- orthorhombic BaGeSn₂ in Cmcm: DFT-r2SCAN calculated energy band gap 0.00 eV
- delafossite silver indium oxide: DFT-PBEsol calculated energy band gap 0.29 eV [experiment: band gap 2.1 eV (3-layer polytype, powder, diffuse reflectance)]
- monoclinic INaO₆Pb₂ in P2₁/c: G0W0 with spin-orbit coupling calculated energy band gap 4.66 eV
- monoclinic Ge₂NiRu in P2₁: DFT-PBEsol calculated energy band gap 0.00 eV
- triclinic CdLi₃O₅Ta in P1̄: DFT-HSE06 calculated energy band gap 4.94 eV
- cubic PtAl₂ (platinum dialuminide) in Fm3̄m, on the lattice of PtSn2: PBEsol+SOC calculated energy band gap 0.00 eV
- triclinic H₃N₇O₂Si₇ in P1: DFT-PBEsol calculated energy band gap 5.22 eV
- In4PbBi5 in R3m: DFT-r2SCAN calculated energy band gap 0.00 eV
- kotoite (magnesium orthoborate): DFT-HSE06 calculated energy band gap 7.27 eV
- orthorhombic Bi₂F₈O₄Pb₅ in Imm2: DD-r²SCANH with spin-orbit coupling calculated energy band gap 2.97 eV
- tetragonal AsAuCs₂Mn in P4/nmm: DFT-HSE06 calculated energy band gap 0.00 eV
- tetragonal GeLaPt in I4₁md: DFT-PBEsol calculated energy band gap 0.00 eV [experiment: band gap 0 eV (a metal, no gap)]
- monoclinic AsO₅Ta in P2₁/c: evGW0 calculated energy band gap 6.38 eV
- NaCl-type lanthanum arsenide: DFT-HSE06 calculated energy band gap 0.00 eV
- orthorhombic Bi₂Cl₃KO₂ in Cmcm: DFT-HSE06 calculated energy band gap 3.57 eV
- monoclinic Nb₂S₈TaW in Cm: r²SCAN+rVV10 calculated energy band gap 0.00 eV